Computed values

ordered Hg$_{0.5}$Cd$_{0.5}$I$_{2}$ (space group P$\bar{4}$m2) by vdW-DF-cx => volume 40 Å³ per atom
B1 zinc(II) sulfide by PBE+D3(BJ) => volume 16 Å³ per atom; vs experiment: ZnS (10-layer polytype, P63mc): volume = 19.76 Å³/atom (diffraction)
CsHPd$_{2}$ (space group Fd$\bar{3}$m) by PBEsol => volume 18 Å³ per atom
Ti3B2N2 (space group R-3m) by PBE => volume 9 Å³ per atom
Mg2GeTeBr4 (space group P3m1) by r²SCAN+rVV10 => volume 28 Å³ per atom
CrKSe (space group P4/nmm) by r2SCAN => volume 25 Å³ per atom
Cs$_{6}$PtS$_{2}$ (space group P$\bar{6}$2m) by r²SCAN+rVV10 => volume 39 Å³ per atom
NaAu4Ga4 (space group I422) by r2SCAN => volume 21 Å³ per atom
CaCoOS (space group P6$_{3}$mc) by r2SCAN => volume 17 Å³ per atom
ordered Sn$_{0.25}$Si$_{0.25}$Ge$_{0.5}$ (space group R$\bar{3}$m) by MACE-MPA-0 (machine-learned potential) => volume 25 Å³ per atom
orthorhombic AgCl$_{2}$Cs by r2SCAN => volume 30 Å³ per atom; vs experiment: volume = 29.84 Å³/atom (diffraction)
AuTe2Cl (space group Cmcm) by rev-vdW-DF2 => volume 27 Å³ per atom; vs experiment: volume = 26.16 Å³/atom (diffraction)